Q: What does PBEsol give for LaOs₂Si₂ (I4/mmm, #139)?
A: The softest optical mode frequency at q = 0 (negative if unstable) is 118.8 cm-1, the isotropically averaged linear thermal expansion coefficient (TEC) at 300 K is 6.660 ppm/°C, the Grüneisen γ(300 K) is 1.408, the C_p at 300 K is 114.00 J/(mol K) and the standard entropy at 298.15 K is 150.65 J/(mol K).

Q: What does PET-OMAD-S (machine-learned potential) give for BInNSb (R3m, #160)?
A: The softest optical mode frequency at q = 0 (negative if unstable) is 82.21 cm-1, the isotropically averaged linear thermal expansion coefficient (TEC) at 300 K is 7.965 ppm/°C, the linear thermal expansion coefficient perpendicular to the c axis at 300 K is 7.830 ppm/°C, the CTE ∥ c at 300 K is 8.234 ppm/°C, the Grüneisen γ(300 K) is 1.206 and the C_p at 300 K is 78.24 J/(mol K).

Q: What does PBEsol give for silver aluminum telluride (AgAlTe₂) (I4̄2d, #122)?
A: The softest optical mode frequency at q = 0 (negative if unstable) is 32.45 cm-1, the isotropically averaged linear thermal expansion coefficient (TEC) at 300 K is 5.455 ppm/°C, the Grüneisen γ(300 K) is 0.625, the C_p at 300 K is 94.68 J/(mol K) and the standard entropy at 298.15 K is 166.32 J/(mol K).

Task: estimate the PET-OMAD-S (machine-learned potential) result for rutile osmium dioxide (OsO2).
Answer: softest optical mode frequency at q = 0 (negative if unstable) 154.0 cm-1, isotropically averaged linear thermal expansion coefficient (TEC) at 300 K 2.385 ppm/°C, Grüneisen γ(300 K) 0.708, C_p at 300 K 54.21 J/(mol K) and standard entropy at 298.15 K 52.65 J/(mol K)
When it is measured, the linear thermal expansion coefficient is 0 10⁻⁶/K (rutile, along c, 298 K), the heat capacity is 57.09 J/(mol K) (tetragonal, 298 K) and the standard entropy is 49.8 J/(mol K) (298.15 K).